Mg2Rh3Ge2 [R-3m], (10-11) surface, 10.9 Å film by DFT (r2SCAN) → density of electronic states g(E) within roughly 0.2 eV on either side of the Fermi level 0.490 states/eV per atom
Co2Ag2Cu [R3m] by EAM (force field) (remark: without LO-TO splitting) → highest optical phonon frequency at Γ 249 1/cm
cadmium orthosilicate [P-3m1, no. 164] by DFT (PBEsol) → softest optical mode frequency at q = 0 (negative if unstable) 24.05 1/cm
LaRh2In2 [P4/nmm] by DFT (r2SCAN) → spectral width of the hyperbolic regime 0.00 eV, absorptive part ε_2 of the interband dielectric function averaged from 800 to 2500 nm 40
Ca4Al3CrSiBO14 [P1, no. 1] by r2SCAN+U → E_above_hull 42 meV per atom, density ρ 3.19 g/cm3
Ba2RhIrN2 [Pmmm, no. 47] by DFT (r2SCAN) → E_f -0.62 eV/atom
La2GaAl2Ge [P-6m2, no. 187], biaxially strained by +1% in the (0001) plane by DFT (PBEsol) → atomic volume 23.6 Å³/atom
Li5InCl8 [F-43m, no. 216] by DFT (r2SCAN) → E_above_hull 47 meV per atom, cohesive energy (E_coh) 3.31 eV/atom, density ρ 2.45 g/cm3
Ag2HfF6 [P-62m, no. 189], interstitial H (H_i) by DD-RSH-CAM → (+1/-1) CTL above the VBM 5.45 eV, (+1/-1) CTL below the CBM 1.80 eV
nickel chromate [Cmcm, no. 63], (010) face, top layer 2 O, then Cr by r2SCAN+U → energy of occupied surface states above the valence band maximum 0.41 eV, direction-averaged surface stress (tensile positive) 1.3 N/m
Bi2GeTe4 [R-3m, no. 166], vacancy on the Bi sublattice (VBi) by r2SCAN+rVV10 with HSE06 band edges (remark: further charges may be stable) → (+3/-3) CTL above the VBM 0.15 eV, (+3/-3) CTL below the CBM 0.86 eV
amorphous Al76Ta24 oxide by r2SCAN+rVV10 (remark: a learned potential made the glass) → harmonic phonon specific heat at 100 K 0.165 J g⁻¹ K⁻¹, harmonic phonon specific heat at 150 K 0.272 J g⁻¹ K⁻¹, harmonic phonon specific heat at 200 K 0.365 J g⁻¹ K⁻¹, harmonic phonon specific heat at 250 K 0.440 J g⁻¹ K⁻¹, harmonic phonon specific heat at 300 K 0.498 J g⁻¹ K⁻¹, harmonic phonon specific heat at 400 K 0.579 J g⁻¹ K⁻¹
InGa2AlO6 [R-3], +1.5% biaxial strain in the (0001) plane, other dimensions held by hybrid DFT (HSE06) → calculated direct band gap 4.245 eV
TaZrCGe [P-6m2] by DFT (r2SCAN) → intrinsic resistivity at 300 K 49.6 uOhm cm
YGaGe [P3m1, no. 156] by DFT (r2SCAN) → B_0 76 GPa
Ca2Ag3InGa4 [P-4m2, no. 115] by DFT (r2SCAN) → number of electrons in occupied 4s states per Ga atom 1.3, E_F-referenced center of mass of the occupied Ga 4s partial DOS -6.22 eV, number of electrons in occupied 4p states per Ga atom 2.6, E_F-referenced center of mass of the occupied Ga 4p partial DOS -2.61 eV
ordered Ge0.4375Si0.5625 [P1, no. 1], CB electrons by r2SCAN + spin-orbit coupling (remark: The undoped crystal's own electrons and holes change the coefficient by 10 μV/K or more up to 10¹⁸ per cm³ at 600 K and up to 10¹⁹ at 900 K, and the second set's often at heavier doping and lower temperature too. Those values hang on the gap, and on giving electrons and holes the same relaxation time. r2SCAN usually makes a gap too narrow. HSE06 gives these bands a gap of 1.00 eV) → maximum S²σ/τ at 300 K 15 ×10¹⁰ W/(m K² s), maximum S²σ/τ at 600 K 36 ×10¹⁰ W/(m K² s), maximum S²σ/τ at 900 K 65 ×10¹⁰ W/(m K² s)
BaMg2Ag4 [I4/mmm] by r2SCAN+rVV10 → atomic volume 21.9 Å³/atom
Ca2LaNbO6 [R3, no. 146], La-on-Ca antisite defect (LaCa), Wyckoff position 3a (0, 0, 0) by r2SCAN with HSE06 band edges (remark: further charges may be stable) → (+1/0) CTL above the VBM 4.43 eV
orthorhombic copper(II) selenide by r2SCAN+rVV10 → atomic volume 19.6 Å³/atom [experiment: CuSe (P63/mmc): volume 19.31 Å³/atom (diffraction)]
vanadium oxydifluoride [P1, no. 1] by r2SCAN+U → atomic volume 12.5 Å³/atom
TiCoIrGa [F-43m, no. 216] by DFT (r2SCAN) → magnitude of the Co spin magnetic moment with spin-orbit coupling 1.48 Bohr magnetons
YbTl3 [Pm-3m, no. 221] by DFT (r2SCAN) → orbital-resolved DOS at E_F for Yb 5d (eV⁻¹ per Yb atom) 0.57, orbital-resolved DOS at E_F for Yb 4f (eV⁻¹ per Yb atom) 0.67, orbital-resolved DOS at E_F for Tl 6s (eV⁻¹ per Tl atom) 0.071, orbital-resolved DOS at E_F for Tl 6p (eV⁻¹ per Tl atom) 0.36
K3Pb2USe6 [C2/m, no. 12] by r2SCAN+rVV10 → calculated E_g^dir 1.33 eV, calculated band gap with SOC 1.14 eV
PrPt [Pnma, no. 62] by DFT (r2SCAN) → atomic volume 24.6 Å³/atom
Bi3InO6 [R-3, no. 148], F replacing O (FO), 18f site at (0.06, 0.2, 0.39) by r2SCAN with HSE06 band edges → (+1/-1) CTL above the VBM 2.63 eV, (+1/-1) CTL below the CBM 0.75 eV
Y2HfZrAs4 [P2/m, no. 10] by DFT (r2SCAN) → plasma frequency ω_p 4.58 eV, root-mean-square Fermi velocity 6.53 ×10⁵ m/s, ρ_0λ product 16.3 ×10⁻¹⁶ Ω m², lowest plasma frequency ω_p 4.38 eV, ω_p,max 4.73 eV, resistivity × MFP along the best axis 15.4 ×10⁻¹⁶ Ω m²
gallium nitride [P42/mnm, no. 136] by DFT (r2SCAN) → lattice thermal conductivity along the most conductive direction at 300 K (BTE, r2SCAN) 183.10 W m⁻¹ K⁻¹
TlNiPuF6 [P-31c, no. 163] by r2SCAN+U → E_above_hull 139 meV per atom, density ρ 6.14 g/cm3
cadmium tin arsenide [Pbam, no. 55] by r2SCAN+rVV10 → density ρ 5.53 g/cm3, energy above the convex hull of competing phases 55 meV per atom, cohesive energy (E_coh) 2.86 eV/atom, density of states at the Fermi level 0.00 per eV per atom [experiment: CdSnAs2 (chalcopyrite, I-42d): density 5.72 g/cm³]
Zr2Co6C [Fm-3m, no. 225] by DFT (r2SCAN) → number of electrons in occupied 4d states per Zr atom 3.2, E_F-referenced center of mass of the occupied Zr 4d partial DOS -3.13 eV, number of electrons in occupied 3d states per Co atom 7.9, E_F-referenced center of mass of the occupied Co 3d partial DOS -2.13 eV, number of electrons in occupied 2p states per C atom 3.4, E_F-referenced center of mass of the occupied C 2p partial DOS -6.12 eV
Y-124 [Cmmm, no. 65] by DFT (r2SCAN) → unscreened Drude plasma energy 2.37 eV, minimum unscreened plasma energy over polarizations 0.53 eV, ħω of the lowest plasmon 1.08 eV, transparency bandwidth above the plasmon resonance 0.00 eV, α_s (opaque sample) 69 %, luminous transmittance T_lum for a 10 nm thin film 65 %